## RbSi₂P₃ (P-4m2)
GGA-PBEsol results
magnetic moment: 0.00 μB per atom

## Cs2BiInBr6 (I4/m)
r²SCAN+rVV10 results
magnetic moment: 0.00 μB per atom

## GaAl₂PSb₂ (P3m1)
PET-OMAD-S (machine-learned potential) results
lowest optical phonon at the zone centre (negative if imaginary): 41.47 cm⁻¹

## WO3 (R3c)
HSE results
computed least direct gap: 3.45 eV
experiment: WO3 (P21/c): smallest direct gap = 3.5 eV (direct optical gap, photoelectrochemical)

## ZnAl (P63/mmc)
r²SCAN results
density: 5.04 g/cm³
energy above competing phases: 31 meV/atom
cohesive energy: 2.50 eV/atom
states at Fermi level: 0.32 per eV per atom

## P-doped ZnTe (10^19.33 cm⁻³) grown at 1000 °C with an anion share of 0.25
VASP (PBEsol with hybrid band edges) results
log10 of the holes per cm³: 19.31
acceptor level: 0.0447 eV
log10 of the compensating charge per cm³: 18.01
supersaturation: -0.0145 eV

## SrGeI4 (P21/m)
r²SCAN+rVV10 results
holes' distance to the next band at their edge: 0.19 eV
electrons' least distance to the next band, among the states near their edge: 0.19 eV
holes' least distance to the next band, among the states near their edge: 0.01 eV
electron mass in the lightest direction within the layers: 0.24 mₑ
ratio of the heaviest to the lightest electron mass within the layers: 212.5

## Ti₂CoAl₃ (P4/mmm)
r²SCAN results
largest atomic moment: 0.71 μB
magnetisation: 0.00 T
size of the spin polarisation at Fermi level: 0.0 %
lead of parallel spins over the best other order: -6 meV per magnetic atom

## NiCuAl2 (P4/mmm)
GGA-PBE results
density of states within about 0.2 eV of the Fermi level: 0.243 states/eV per atom
mean Fermi velocity: 9.068 10⁵ m/s

## Cd₅Te₄Cl₂ (P-4m2)
r²SCAN+rVV10, averaged at 300 K results
mean hole mass: 0.69 mₑ

## LiClO4 (Pna21)
r²SCAN results
density: 2.46 g/cm³
cohesive energy: 3.02 eV/atom
experiment: LiClO4 (Pnma): density = 2.4284 g/cm³ (298 K)

## L12 TiPt₃ (Pm-3m)
r²SCAN results
volume: 15.1 Å³ per atom
experiment: volume = 14.80 Å³/atom (diffraction)

## 4H-Ag (P6₃/mmc)
MACE-MPA-0 (machine-learned potential) results
volume: 18.0 Å³ per atom
experiment: volume = 18.04 Å³/atom (diffraction)

## rutile OsO₂, (001) in-plane biaxial strain of +1%
r²SCAN results
volume: 10.8 Å³ per atom
experiment: unstrained OsO2 (P42/mnm): volume = 10.75 Å³/atom (diffraction)

## ordered In₀.₇₅Ga₀.₂₅As₀.₂₅Sb₀.₇₅ (Pmm2), ε_[010] = +1.6%, uniaxial
PET-OMat-S (machine-learned potential) results
energy relative to the unstrained cell: 1.519 meV/atom
uniaxial stress, positive in tension: 0.910 GPa

## hexagonal ZnS, 2.5 GPa
GGA-PBEsol results
elastic Debye temperature: 349.5 K
experiment: ZnS (phase not stated) at ambient pressure: Debye temperature = 315 K (calorimetric, low-temperature limit)

## Li₄N₃Cl₃ (R-3m)
PET-MAD, harmonic (on a structure that the potential relaxed and DFT didn't) results
lowest optical phonon at Γ (negative if imaginary) by a learned potential: -111 cm⁻¹
highest phonon at Γ without the LO shift by a learned potential: 2237 cm⁻¹
lowest phonon among the waves that double the cell (negative if imaginary) by a learned potential: -97 cm⁻¹
most imaginary phonon (negative, or 0 if there is none) by a learned potential: -111 cm⁻¹
top of the phonon spectrum by a learned potential: 2270 cm⁻¹

## layered perovskite K₂MgF₄
r²SCAN+rVV10 results
density: 2.93 g/cm³
energy above competing phases: -1 meV/atom
cohesive energy: 4.47 eV/atom
experiment: density = 2.88 g/cm³ (pycnometry)

## Ca in Ga₁₇In₁₉N₃₆ (700 nm thick, doping 1E17 cm-3)
VASP (HSE06 on PBE+U geometries) results
level above the valence edge: 0.5157 eV
log10 of the SRH lifetime: -8.41 s
open-circuit voltage: 1.09 V
log10 of the dark current: -17.7 A/cm²

## Ba₂CdAs₂ (Cmc2₁), start: r²SCAN
G0W0@r²SCAN results
least direct gap by G0W0 from r2SCAN: 1.17 eV
excess of the least direct gap over the band gap by G0W0 from r2SCAN: 0.00 eV

## PtNiGeSi (P2₁/m)
PET-OMat-S (machine-learned potential) results
lowest optical phonon at the zone centre (negative if imaginary): 77.24 cm⁻¹

## Gd₂MgAu₂ (P4/mbm)
r²SCAN results
density: 10.03 g/cm³
energy above competing phases: 17 meV/atom
cohesive energy: 4.07 eV/atom
states at Fermi level: 0.74 per eV per atom

## rocksalt SnAs (Fm-3m)
GGA-PBE results
formation energy: -0.06 eV per atom

## Mg₂GeTeBr₄ (P-3m1)
HSE results
computed band gap: 0.48 eV